First-principles data

tetragonal BaSmCuFeO5 (P4mm) | PBEsol, harmonic | ω_max (PBEsol phonons) 595 cm⁻¹ | PBEsol minimum phonon frequency ω_min (negative if imaginary, otherwise set to 0) 0 cm⁻¹ | softest optical mode frequency at q = 0 in GGA-PBEsol (negative if unstable) 82 cm⁻¹
LuUO4 (R-3m) | r2SCAN+rVV10 | max. atomic moment 0.83 Bohr magnetons | saturation magnetization 0.00 T | energy of the lowest non-ferromagnetic order relative to the ferromagnetic state -7 meV per magnetic atom
Y2Rh3Ga (R-3m) | r2SCAN meta-GGA | shear modulus μ 51 GPa | Young's modulus (Y) 137 GPa
trigonal CdZnSSe (P3m1) | PET-OMAD-S (machine-learned potential) | atomic volume 23.5 Å³ per atom
rhombohedral Sr5Ga5Si3H2 (R3m) | r2SCAN with the coupling to phonons | r2SCAN Sommerfeld coefficient 17.51 mJ/(mol K²)
rhombohedral K3CuTe2 (R32) | HSE06, on r2SCAN's cells | pressure coefficient of the HSE06 band gap 162.8 meV per GPa
rhombohedral MgZnSe2 (R-3m), under uniaxial strain of -1.2% in the [0001] direction | HSE06@PBE | theoretical lowest direct band-gap energy E_dir 1.499 eV
rhombohedral YBO3 (R-3c) | r2SCAN meta-GGA | atomic volume 11.9 Å³ per atom; vs expt.: YBO3 (Cmcm): volume = 10.89 Å³/atom (diffraction)